First-principles data

Task: estimate the r²SCAN+U result for Ca2W3O8 [Cm].
Answer: B/G 2.41, longitudinal sound velocity vL 5.46 km s⁻¹, shear sound velocity 2.82 km s⁻¹, average elastic wave velocity vm 3.16 km s⁻¹, Debye characteristic temperature 404 K and minimum lattice contribution to the thermal conductivity 1.1 W/(m·K)

Task: estimate the r²SCAN result for SrAuAs [P63/mmc].
Answer: B/G 1.76, longitudinal sound velocity vL 3.72 km s⁻¹, shear sound velocity 2.12 km s⁻¹, average elastic wave velocity vm 2.35 km s⁻¹, Debye characteristic temperature 240 K and minimum lattice contribution to the thermal conductivity 0.52 W/(m·K)

Q: What does r²SCAN give for Y5CN4 [R-3m] (remark: metallic, and in good metals electrons carry most of the heat)?
A: The B/G is 1.43, the longitudinal sound velocity vL is 7.37 km s⁻¹, the shear sound velocity is 4.43 km s⁻¹, the average elastic wave velocity vm is 4.90 km s⁻¹, the Debye characteristic temperature is 591 K and the minimum lattice contribution to the thermal conductivity is 1.5 W/(m·K).

Task: estimate the r²SCAN result for Ba2AgGa2 [C2/m, No. 12] (remark: metallic, and in good metals electrons carry most of the heat).
Answer: B/G 2.13, longitudinal sound velocity vL 2.85 km s⁻¹, shear sound velocity 1.53 km s⁻¹, average elastic wave velocity vm 1.71 km s⁻¹, Debye characteristic temperature 161 K and minimum lattice contribution to the thermal conductivity 0.33 W/(m·K)

Q: What does r²SCAN give for aluminum fluoride (AlF3) [Cmmm, No. 65]?
A: The B/G is 1.82, the longitudinal sound velocity vL is 7.42 km s⁻¹, the shear sound velocity is 4.18 km s⁻¹, the average elastic wave velocity vm is 4.65 km s⁻¹, the Debye characteristic temperature is 598 K and the minimum lattice contribution to the thermal conductivity is 1.6 W/(m·K).

Q: What does r²SCAN+U give for cubic lanthanum chromite?
A: The B/G is 1.68, the longitudinal sound velocity vL is 7.30 km s⁻¹, the shear sound velocity is 4.20 km s⁻¹, the average elastic wave velocity vm is 4.67 km s⁻¹, the Debye characteristic temperature is 613 K and the minimum lattice contribution to the thermal conductivity is 1.7 W/(m·K).

Task: estimate the r²SCAN result for BaZnSi [P63/mmc, No. 194] (remark: metallic, and in good metals electrons carry most of the heat).
Answer: B/G 1.41, longitudinal sound velocity vL 4.43 km s⁻¹, shear sound velocity 2.68 km s⁻¹, average elastic wave velocity vm 2.96 km s⁻¹, Debye characteristic temperature 294 K and minimum lattice contribution to the thermal conductivity 0.61 W/(m·K)

Q: What does r²SCAN give for Nd2CuGe2O8 [Cm, No. 8]?
A: The B/G is 2.48, the longitudinal sound velocity vL is 5.06 km s⁻¹, the shear sound velocity is 2.59 km s⁻¹, the average elastic wave velocity vm is 2.90 km s⁻¹, the Debye characteristic temperature is 369 K and the minimum lattice contribution to the thermal conductivity is 1.0 W/(m·K).

Q: What does r²SCAN give for Y3Ni4Zn2 [Amm2, No. 38] (remark: metallic, and in good metals electrons carry most of the heat)?
A: The B/G is 3.04, the longitudinal sound velocity vL is 4.55 km s⁻¹, the shear sound velocity is 2.18 km s⁻¹, the average elastic wave velocity vm is 2.45 km s⁻¹, the Debye characteristic temperature is 283 K and the minimum lattice contribution to the thermal conductivity is 0.75 W/(m·K).

Task: estimate the r²SCAN result for La2ZrZn [P4mm, No. 99] (remark: metallic, and in good metals electrons carry most of the heat).
Answer: B/G 1.21, longitudinal sound velocity vL 3.28 km s⁻¹, shear sound velocity 2.06 km s⁻¹, average elastic wave velocity vm 2.27 km s⁻¹, Debye characteristic temperature 225 K and minimum lattice contribution to the thermal conductivity 0.46 W/(m·K)

Task: estimate the r²SCAN result for BaZr3N4 [P63/mmc, No. 194] (remark: metallic, and in good metals electrons carry most of the heat).
Answer: B/G 1.54, longitudinal sound velocity vL 7.12 km s⁻¹, shear sound velocity 4.20 km s⁻¹, average elastic wave velocity vm 4.66 km s⁻¹, Debye characteristic temperature 578 K and minimum lattice contribution to the thermal conductivity 1.5 W/(m·K)

Task: estimate the r²SCAN result for FeRh18Zn10B8 [P4/mbm, No. 127] (remark: metallic, and in good metals electrons carry most of the heat).
Answer: B/G 2.49, longitudinal sound velocity vL 5.84 km s⁻¹, shear sound velocity 2.98 km s⁻¹, average elastic wave velocity vm 3.34 km s⁻¹, Debye characteristic temperature 434 K and minimum lattice contribution to the thermal conductivity 1.2 W/(m·K)

Task: estimate the r²SCAN result for rock-salt manganese mononitride [Fm-3m, No. 225] (remark: metallic, and in good metals electrons carry most of the heat).
Answer: B/G 1.56, longitudinal sound velocity vL 7.78 km s⁻¹, shear sound velocity 4.57 km s⁻¹, average elastic wave velocity vm 5.07 km s⁻¹, Debye characteristic temperature 721 K and minimum lattice contribution to the thermal conductivity 2.1 W/(m·K)

Task: estimate the r²SCAN result for HfZrRhZn [P4mm, No. 99] (remark: metallic, and in good metals electrons carry most of the heat).
Answer: B/G 3.53, longitudinal sound velocity vL 4.40 km s⁻¹, shear sound velocity 2.00 km s⁻¹, average elastic wave velocity vm 2.25 km s⁻¹, Debye characteristic temperature 257 K and minimum lattice contribution to the thermal conductivity 0.69 W/(m·K)

Task: estimate the r²SCAN result for Sr2IrSi3 [Fmmm] (remark: metallic, and in good metals electrons carry most of the heat).
Answer: B/G 1.57, longitudinal sound velocity vL 4.88 km s⁻¹, shear sound velocity 2.87 km s⁻¹, average elastic wave velocity vm 3.18 km s⁻¹, Debye characteristic temperature 331 K and minimum lattice contribution to the thermal conductivity 0.73 W/(m·K)

Q: What does r²SCAN give for LiPr2IrO6 [P21/c, No. 14]?
A: The B/G is 2.16, the longitudinal sound velocity vL is 4.90 km s⁻¹, the shear sound velocity is 2.62 km s⁻¹, the average elastic wave velocity vm is 2.93 km s⁻¹, the Debye characteristic temperature is 378 K and the minimum lattice contribution to the thermal conductivity is 1.1 W/(m·K).

Task: estimate the r²SCAN result for NbPtB [Cmcm, No. 63] (remark: metallic, and in good metals electrons carry most of the heat).
Answer: B/G 2.04, longitudinal sound velocity vL 5.88 km s⁻¹, shear sound velocity 3.20 km s⁻¹, average elastic wave velocity vm 3.57 km s⁻¹, Debye characteristic temperature 457 K and minimum lattice contribution to the thermal conductivity 1.3 W/(m·K)

Task: estimate the r²SCAN result for Ti3NiZn2 [P4mm, No. 99] (remark: metallic, and in good metals electrons carry most of the heat).
Answer: B/G 2.08, longitudinal sound velocity vL 5.91 km s⁻¹, shear sound velocity 3.20 km s⁻¹, average elastic wave velocity vm 3.57 km s⁻¹, Debye characteristic temperature 435 K and minimum lattice contribution to the thermal conductivity 1.1 W/(m·K)

Q: What does r²SCAN+rVV10 give for zinc-blende magnesium telluride?
A: The B/G is 2.92, the longitudinal sound velocity vL is 3.85 km s⁻¹, the shear sound velocity is 1.87 km s⁻¹, the average elastic wave velocity vm is 2.10 km s⁻¹, the Debye characteristic temperature is 194 K and the minimum lattice contribution to the thermal conductivity is 0.41 W/(m·K).

Task: estimate the r²SCAN+rVV10 result for MgPtF6 [C2/m, No. 12].
Answer: B/G 1.81, longitudinal sound velocity vL 3.95 km s⁻¹, shear sound velocity 2.23 km s⁻¹, average elastic wave velocity vm 2.48 km s⁻¹, Debye characteristic temperature 321 K and minimum lattice contribution to the thermal conductivity 0.88 W/(m·K)

Q: What does r²SCAN give for La2ScGaO6 [P21/c, No. 14]?
A: The B/G is 2.05, the longitudinal sound velocity vL is 6.67 km s⁻¹, the shear sound velocity is 3.63 km s⁻¹, the average elastic wave velocity vm is 4.05 km s⁻¹, the Debye characteristic temperature is 518 K and the minimum lattice contribution to the thermal conductivity is 1.4 W/(m·K).

Task: estimate the r²SCAN result for CaMnB4 [Cmmm] (remark: metallic, and in good metals electrons carry most of the heat).
Answer: B/G 0.93, longitudinal sound velocity vL 10.2 km s⁻¹, shear sound velocity 6.75 km s⁻¹, average elastic wave velocity vm 7.39 km s⁻¹, Debye characteristic temperature 1032 K and minimum lattice contribution to the thermal conductivity 2.9 W/(m·K)

Task: estimate the r²SCAN result for Sc4NbRh5 [P4/mmm, No. 123] (remark: metallic, and in good metals electrons carry most of the heat).
Answer: B/G 3.25, longitudinal sound velocity vL 5.25 km s⁻¹, shear sound velocity 2.45 km s⁻¹, average elastic wave velocity vm 2.76 km s⁻¹, Debye characteristic temperature 324 K and minimum lattice contribution to the thermal conductivity 0.88 W/(m·K)

Q: What does r²SCAN give for FePtAl2 [Fm-3m, No. 225] (remark: metallic, and in good metals electrons carry most of the heat)?
A: The B/G is 1.78, the longitudinal sound velocity vL is 5.33 km s⁻¹, the shear sound velocity is 3.02 km s⁻¹, the average elastic wave velocity vm is 3.36 km s⁻¹, the Debye characteristic temperature is 423 K and the minimum lattice contribution to the thermal conductivity is 1.1 W/(m·K).

Q: What does r²SCAN+rVV10 give for CsCuS6 [P-1, No. 2]?
A: The B/G is 2.15, the longitudinal sound velocity vL is 3.09 km s⁻¹, the shear sound velocity is 1.65 km s⁻¹, the average elastic wave velocity vm is 1.85 km s⁻¹, the Debye characteristic temperature is 189 K and the minimum lattice contribution to the thermal conductivity is 0.42 W/(m·K).

Task: estimate the r²SCAN result for copper cobalt tin selenide (Cu2CoSnSe4) [I-42m, No. 121].
Answer: B/G 2.42, longitudinal sound velocity vL 4.21 km s⁻¹, shear sound velocity 2.17 km s⁻¹, average elastic wave velocity vm 2.43 km s⁻¹, Debye characteristic temperature 256 K and minimum lattice contribution to the thermal conductivity 0.59 W/(m·K)
Experimentally, it has a longitudinal speed of sound of 3.754 km/s (stannite, ceramic, 97% dense, 300 K, ultrasonic), a transverse speed of sound of 1.991 km/s (stannite, ceramic, 97% dense, 300 K, ultrasonic), a mean speed of sound of 2.226 km/s (polycrystal, 97% dense, ultrasonic) and a Debye temperature of 236 K (stannite, ceramic, 97% dense, 300 K, from elastic constants, ultrasonic).

Q: What does r²SCAN give for sodium dichromate (Na2Cr2O7) [P-1, No. 2]?
A: The B/G is 2.12, the longitudinal sound velocity vL is 3.75 km s⁻¹, the shear sound velocity is 2.02 km s⁻¹, the average elastic wave velocity vm is 2.25 km s⁻¹, the Debye characteristic temperature is 277 K and the minimum lattice contribution to the thermal conductivity is 0.74 W/(m·K).

Task: estimate the r²SCAN result for WFe2P12 [Pbcn, No. 60].
Answer: B/G 1.19, longitudinal sound velocity vL 8.13 km s⁻¹, shear sound velocity 5.11 km s⁻¹, average elastic wave velocity vm 5.63 km s⁻¹, Debye characteristic temperature 689 K and minimum lattice contribution to the thermal conductivity 1.7 W/(m·K)

Task: estimate the r²SCAN+U+rVV10 result for AgCrF6 [P-1, No. 2].
Answer: B/G 2.18, longitudinal sound velocity vL 3.78 km s⁻¹, shear sound velocity 2.01 km s⁻¹, average elastic wave velocity vm 2.25 km s⁻¹, Debye characteristic temperature 289 K and minimum lattice contribution to the thermal conductivity 0.81 W/(m·K)

Task: estimate the r²SCAN result for Y2Ni2Se [R-3m, No. 166] (remark: metallic, and in good metals electrons carry most of the heat).
Answer: B/G 2.53, longitudinal sound velocity vL 4.78 km s⁻¹, shear sound velocity 2.43 km s⁻¹, average elastic wave velocity vm 2.73 km s⁻¹, Debye characteristic temperature 298 K and minimum lattice contribution to the thermal conductivity 0.72 W/(m·K)

Task: estimate the r²SCAN result for Sr2GaIrO6 [P21/c, No. 14].
Answer: B/G 3.27, longitudinal sound velocity vL 5.79 km s⁻¹, shear sound velocity 2.70 km s⁻¹, average elastic wave velocity vm 3.04 km s⁻¹, Debye characteristic temperature 396 K and minimum lattice contribution to the thermal conductivity 1.2 W/(m·K)

Task: estimate the r²SCAN+rVV10 result for Cu2WTe4 [P-42m, No. 111].
Answer: B/G 1.59, longitudinal sound velocity vL 2.58 km s⁻¹, shear sound velocity 1.51 km s⁻¹, average elastic wave velocity vm 1.68 km s⁻¹, Debye characteristic temperature 164 K and minimum lattice contribution to the thermal conductivity 0.34 W/(m·K)